Calculations on the (111) surface of SrCa2UN4 in Fmm2 with r2SCAN yield an E_surf of 1.0 J m-2. With r²SCAN+rVV10, we obtain for KTl2Sn2Br7 in Imm2 an energy above the convex hull of 81 meV atom⁻¹, a cohesive energy Ec of 2.91 eV per atom, a volumetric mass density of 4.59 g/cm3 and a DFT+SOC formation energy of -0.968 eV per atom. With r²SCAN+U and HSE06, we obtain for BaMn2(P2O7)2 in P-1, No. 2 an ε(0) of 7. Calculations on Hf2CoZnGe2 in P3m1 with MACE-MPA-0 (machine-learned potential) yield a ΔHf of -0.5 eV per atom. Calculations on Ag2InF5 in Cmcm, No. 63 with r2SCAN yield a calculated energy gap of 1.5 eV. With PBEsol, we obtain for Pd2AuZn3 in P4/mmm (at 2.5 GPa) (remark: without LO-TO splitting) a highest optical phonon frequency at Γ of 214 cm⁻¹. Calculations on Sr2Pd2Si in Fdd2, No. 43 with r2SCAN yield a 44 component of the elastic stiffness tensor in Voigt notation of 23.0 GPa, a 55 component of the elastic stiffness tensor in Voigt notation of 26.0 GPa and a 66 component of the elastic stiffness tensor in Voigt notation of 35.5 GPa. Calculations on the (100) surface of SrZn5 in Pnma (ending in Zn over Zn) with r2SCAN yield a workfunction of 3.9 eV. With r²SCAN+SOC, we obtain for substitutional cadmium on the silver site (5-fold site) in La2Ag3InAl4 in P-4m2, No. 115 (1 in 12) an electronic DOS in a window of about ±0.4 eV centered on the Fermi energy of 0.413 states/eV per atom. With r²SCAN with spin–orbit coupling, we obtain for conduction electrons in CsSbS2 in P2_1/c, No. 14 a max. power factor/τ (T = 300 K) of 11 ×10¹⁰ W/(m K² s), a max. power factor/τ (T = 600 K) of 17 ×10¹⁰ W/(m K² s) and a max. power factor/τ (T = 900 K) of 21 ×10¹⁰ W/(m K² s). Calculations on LaYPd5Si2 in P4/mmm, No. 123 with r2SCAN yield a shortest Si–Si bond length of 2.33 Å, a minimum Pd–Si interatomic distance of 2.42 Å, a minimum La–Pd interatomic distance of 2.97 Å and a minimum Y–Pd interatomic distance of 3.17 Å. Calculations on a cubic ZrO2(110)/cubic KZnF3(110) junction with r²SCAN+rVV10 yield a work per unit area to separate the interface into two free surfaces of 1.32 J m-2, a shortest interfacial contact distance of 1.88 Å and a potential step due to the interface dipole of -0.766 eV. With r²SCAN+rVV10 shifted to the HSE06 gap, we obtain for C3H5N5O in P21/c an E_onset (direct absorption, α = 1/μm) of 5.05 eV, a calculated absorption edge offset above Eg of 0.20 eV, an E_onset (direct absorption, α = 10/μm) of 5.43 eV, an α at 589 nm (direct transitions only) of 0.00 per μm and a maximum theoretical PV efficiency for a 0.5-micrometer-thick absorber (direct absorption only) of 0.0 %. With r2SCAN, we obtain for La3Sn7 in Cmmm, No. 65 a phonon cut-off frequency ν_max of 160 cm⁻¹, a phonon band centre of 92 cm⁻¹, a Debye characteristic temperature from the first moment of the phonon spectrum of 177 K, a max. phononic bandgap width of 0 cm⁻¹, a ZPE of 17.2 meV atom⁻¹ and an isochoric specific heat capacity (298 K) of 0.196 kJ/(kg K). With r²SCAN+rVV10 with HSE06 band edges, we obtain for V(110)/AlF3(11−20) (rhombohedral trifluoride type) a Schottky barrier to the conduction band of 3.30 eV. With r²SCAN+rVV10, we obtain for Fe(C4H4N8)(SCN)2·2H2O in P-1, No. 2 a centroid of the Fe-projected phonon DOS of 326 cm⁻¹, a centroid of the C-projected phonon DOS of 842 cm⁻¹, a centroid of the O-projected phonon DOS of 454 cm⁻¹, a centroid of the N-projected phonon DOS of 730 cm⁻¹, a centroid of the H-projected phonon DOS of 1663 cm⁻¹ and a centroid of the S-projected phonon DOS of 233 cm⁻¹. Experiment gives AgInTe2 (I-42d) a band gap of 0.95 eV (photoconductivity). With HSE06, we obtain for AgInTe2 in P-4m2, No. 115 a calculated energy gap of 0.7 eV. Calculations on C24H24MnN6O4 in P-1, No. 2 with HSE06 yield a calculated energy gap of 3.5 eV. With r²SCAN with HSE06 band edges, we obtain for substitutional nitrogen on the oxygen site in Cs5BiMo4O16 in C2/c, No. 15 (site 8f at 0.19 0.37 0.26) a zero-phonon line energy E_ZPL for capture of an electron by the defect with charge 0 of 3.09 eV, a lattice relaxation energy for electron capture by the 0 charge state of 1.12 eV, a ⟨ħω⟩ (e⁻ capture, initial q = 0) of 53 meV, a classical ΔEb for nonradiative electron capture at charge 0 of 0.87 eV, a photoluminescence peak energy for radiative recombination of a conduction-band electron with the defect in charge state 0 of 1.98 eV and a PL band width W(300 K) for electron capture by the 0 state of 0.65 eV. Calculations on the (0 1 0) surface plane of xilingolite (Pb3Bi2S6) (outermost layer Pb3Bi2S6, subsurface Pb3Bi2S6, from the bulk band edges) with r²SCAN+rVV10 yield a surface EA of 4.2 eV. With r2SCAN, we obtain for Zr20Si13 in P2/m, No. 10 an average Bader volume per Zr atom of 16.0 Å3 and an average Bader volume per Si atom of 23.9 Å3. Calculations on SrCaAg2Cu2Si4 in C222, No. 21 with LDA (remark: doubtful: it includes the strain energy of another functional's geometry) yield a ΔHf of -0.4 eV per atom. With r2SCAN, we obtain for La3Ag9Ga2 in Immm a principal component of the electric field gradient at the gallium site of -4.82 ×10²¹ V/m², an EFG asymmetry parameter η at the Ga site of 0.13, an abs(CQ) for Ga of 19.9 MHz and a highest nuclear quadrupole resonance frequency of gallium of 9.99 MHz. With r²SCAN+rVV10, we obtain for Y6PtTe3S2 in C2/m, No. 12 (remark: metallic, and in good metals electrons carry most of the heat) a B/G ratio of 1.59, a longitudinal wave speed cL of 4.41 km/s, a vt of 2.58 km/s, a vm of 2.86 km/s, a T_Debye of 288 K and a minimum lattice thermal conductivity κ_min of 0.61 W/(m·K).